Compound & Symmetry & System & expt. & Theory & Remark & Result \\
\hline
hexagonal KCuTe & P6$_{3}$/mmc, No. 194 & - & - & r2SCAN with spin–orbit coupling & - & energy separation of the spin-split valence bands 0.00 meV; k-linear spin-splitting coefficient of the valence band 0.00 eV Å; conduction-band spin splitting 0.00 meV; conduction-band spin-splitting coefficient α 0.00 eV Å \\
orthorhombic platinum ditelluride (PtTe$_{2}$) & Cmcm, No. 63 & - & PtTe2 (P-3m1): plasma energy 3.43 eV (in the basal plane, 10 K, Drude-Lorentz fit to infrared conductivity) & r2SCAN+rVV10 & - & unscreened free-carrier plasma energy ħω_p 5.66 eV; lowest principal unscreened plasma frequency 2.19 eV; ħω of the lowest plasmon 18.27 eV; −ε$_{1}$/ε$_{2}$ at 633 nm 0.30; solar absorptance of an opaque sample 34 %; visible light transmittance of a 10 nm film 23 % \\
tetragonal Fe$_{7}$Ir & I4/mmm, No. 139 & - & - & PBEsol+DMFT & - & largest persistent d-electron local moment in the paramagnet 2.023 μB; largest instantaneous d-shell magnetic moment 2.462 μB \\
C2/c SrGa$_{4}$O$_{7}$ (110)/R$\bar{3}$m RbSmS$_{2}$ (0001) heterostructure & - & - & - & r2SCAN+rVV10 with HSE06 band edges & 4f levels left out & hole barrier from SrGa$_{4}$O$_{7}$ into RbSmS$_{2}$ -3.72 eV; electron barrier from RbSmS$_{2}$ into SrGa$_{4}$O$_{7}$ -2.44 eV \\
trigonal Fe$_{2}$Rh & P$\bar{3}$m1, No. 164 & - & - & r2SCAN & - & real part of the dielectric function at 633 nm -2.0; ε$_{2}$ at 633 nm 25 \\
trigonal Ba$_{3}$Au$_{2}$Zn$_{2}$P$_{4}$ & P$\bar{3}$m1, No. 164 & - & - & r2SCAN & - & enthalpy of formation -0.91 eV per atom \\
trigonal Sc$_{2}$O & P$\bar{3}$m1, No. 164 & - & - & r2SCAN & - & shortest Sc–O bond length 2.25 Å \\
rhombohedral K$_{2}$Zr(BO$_{3}$)$_{2}$ & R$\bar{3}$m, No. 166 & Zr self-interstitial & - & r2SCAN with HSE06 band edges & further charges may be stable & unpaired electron count at charge +4 0.00; unpaired electron count at charge +3 1; unpaired electron count at charge +2 0.00; unpaired electron count at charge +1 1 \\
monoclinic NaZn(CO$_{3}$)(OH) & Pc, No. 7 & p-type carriers & - & r2SCAN with spin–orbit coupling & - & Seebeck coefficient at 900 K and a carrier concentration of 1e+18 cm⁻³ 824 uV/K; Seebeck coefficient at 900 K and a carrier concentration of 1e+19 cm⁻³ 626 uV/K; Seebeck coefficient at 900 K and a carrier concentration of 1e+20 cm⁻³ 427 uV/K; Seebeck coefficient at 900 K and a carrier concentration of 1e+21 cm⁻³ 229 uV/K \\
alpha-zinc(II) sulfate & - & neutral missing O atom, lattice site 8d, (x, y, z) = (0.12, 0.07, 0.33), μ_O at the O-rich limit & - & r2SCAN & - & formation energy of the unrelaxed defect 3.33 eV; net magnetic moment change Δμ 0.0 μB \\
SrGe2P2 & P42mc & at 600 K & - & r2SCAN & - & lattice thermal conductivity along the a axis 0.84 W m-1 K-1; lattice contribution to the b-axis thermal conductivity 0.84 W m-1 K-1; κ$_{L}$,c 0.78 W m-1 K-1 \\
orthorhombic yttrium monoaluminate (YAlO$_{3}$) & Imma, No. 74 & - & YAlO3 (Pnma): bulk modulus 192 GPa (isothermal equation of state from diffraction to 8.8 GPa); YAlO3 (perovskite, Pnma): density 5.37 g/cm³ (single crystal) & r2SCAN & - & G-modulus 107 GPa; Young's modulus E 274 GPa; Poisson's ratio ν 0.28; mass per unit volume 5.38 g/cc; bulk modulus 205 GPa; elastic anisotropy (universal index) 0.55 \\
orthorhombic ScGa$_{2}$N$_{3}$ & Imm2, No. 44 & - & - & r2SCAN & - & computed direct band gap 0.61 eV \\
monoclinic Sr$_{2}$CaIn$_{2}$As$_{4}$ & C2/m, No. 12 & - & - & r2SCAN+rVV10 & - & stiffness matrix element C$_{46}$ -1.6 GPa \\
tetragonal Sc$_{4}$ZrAg$_{3}$ & P4/mmm, No. 123 & - & - & r2SCAN & - & unit-cell parameter a 3.329 Å; lattice constant c 15.10 Å \\
rhombohedral Ba$_{2}$Ti$_{7}$O$_{16}$ & R$\bar{3}$, No. 148 & - & - & r2SCAN shifted to the HSE06 gap & - & long-wavelength index of refraction 2.38; electronic contribution to the dielectric constant 5.69; index of refraction at 589 nm 2.49; long-wavelength birefringence 0.113; Δn at 589 nm 0.128; Abbe value 19 \\
Fm$\bar{3}$m LuN (100)/P4$_{2}$/mnm MgSb$_{2}$O$_{6}$ (001) heterostructure, coincidence cell 2 & - & - & - & r2SCAN+rVV10 with HSE06 band edges & - & hole barrier from LuN into MgSb$_{2}$O$_{6}$ 1.94 eV; electron barrier from MgSb$_{2}$O$_{6}$ into LuN -0.270 eV \\
hexagonal SrAg$_{4}$In$_{6}$ & P$\bar{6}$m2, No. 187 & - & - & r2SCAN & - & absorptive part of the interband relative permittivity at 3 eV 8.2; absorptive part of the interband relative permittivity at 5 eV 2.2 \\
triclinic Lu$_{24}$Cu$_{7}$MnO$_{48}$ & P$\bar{1}$, No. 2 & - & - & r2SCAN+U & - & volume 12.2 Å3/atom \\
monoclinic K$_{2}$PdBr$_{4}$Cl$_{2}$ & C2/m, No. 12 & - & - & r2SCAN+rVV10 & - & E_above_hull 3 meV per atom; cohesive energy (E$_{coh}$) 2.88 eV per atom; mass per unit volume 3.83 g/cc \\
orthorhombic LaNi$_{5}$In$_{7}$ & Imm2, No. 44 & - & - & r2SCAN & - & avg. Bader vol. (La) 21.6 Å³; avg. Bader vol. (Ni) 14.9 Å³; avg. Bader vol. (In) 19.7 Å³ \\
tetragonal Ta$_{4}$AlGa & I422, No. 97 & - & - & rev-vdW-DF2 & - & DOS within ~0.2 eV of E$_{F}$ 0.550 states/eV per atom \\
triclinic C$_{13}$H$_{16}$ClCuN$_{3}$O$_{3}$ & P$\bar{1}$, No. 2 & - & - & r2SCAN+rVV10 & - & splitting between the top valence band and the next same-spin band 0.12 eV \\
TiTl$_2$I$_4$Br$_2$ & C2/m & - & - & r2SCAN & - & r2SCAN E$_{g}$ w/o SOC 1.03 eV \\
Rh3GeB & P4/mbm & - & - & r2SCAN & - & stiffness matrix element C$_{11}$ 296 GPa; stiffness matrix element C$_{12}$ 207 GPa; stiffness matrix element C$_{13}$ 150 GPa; stiffness matrix element C$_{33}$ 445 GPa; stiffness matrix element C$_{44}$ 69.2 GPa; stiffness matrix element C$_{66}$ 95.9 GPa \\
Sc5Ni4Pd & P4/mmm & - & - & r2SCAN & - & real part of the dielectric function at 633 nm -1.8; ε$_{2}$ at 633 nm 6.6 \\
LaIrSn & Pnma & - & - & r2SCAN & - & absorption cross section per unit volume of a small sphere in water from 400 to 700 nm 15 μm²/μm³; absorption cross section per unit volume of a small sphere in water from 700 to 1350 nm 5.9 μm²/μm³ \\
monoclinic BiSb$_{3}$Te$_{3}$S$_{3}$ & Cm, No. 8 & - & - & HSE06 with spin–orbit coupling & - & intrinsic thermopower along the most conductive direction at 300 K -94 uV/K; intrinsic thermopower along the most conductive direction at 600 K -69 uV/K; intrinsic thermopower along the most conductive direction at 900 K -60 uV/K; zero-doping Seebeck coefficient at 300 K in the second most conductive principal direction -126 uV/K; zero-doping Seebeck coefficient at 600 K in the second most conductive principal direction -87 uV/K; zero-doping Seebeck coefficient at 900 K in the second most conductive principal direction -77 uV/K \\
SrCaNi2As2 & P-3m1 & - & - & r2SCAN & - & net magnetic moment μ 0.07 Bohr magnetons per atom \\
RhIr2Pd & R-3m & - & - & r2SCAN & - & unscreened free-carrier plasma energy ħω_p 7.54 eV; lowest principal unscreened plasma frequency 6.85 eV; −ε$_{1}$/ε$_{2}$ at 633 nm 1.0; solar absorptance of an opaque sample 18 %; visible light transmittance of a 10 nm film 12 %; width of the hyperbolic frequency range 0.00 eV \\
orthorhombic HgZn$_{3}$Se$_{3}$Te & Pmm2, No. 25 & - & - & HSE06 & - & lowest zone-center optical phonon frequency (negative if imaginary) 32.22 1/cm \\
Cs2Li3I5 & C2/m & (001) surface, ending in half a plane of I over I and Li & - & r2SCAN+rVV10 & - & displacement of surface iodine atoms away from the middle of the slab 0.14 Å \\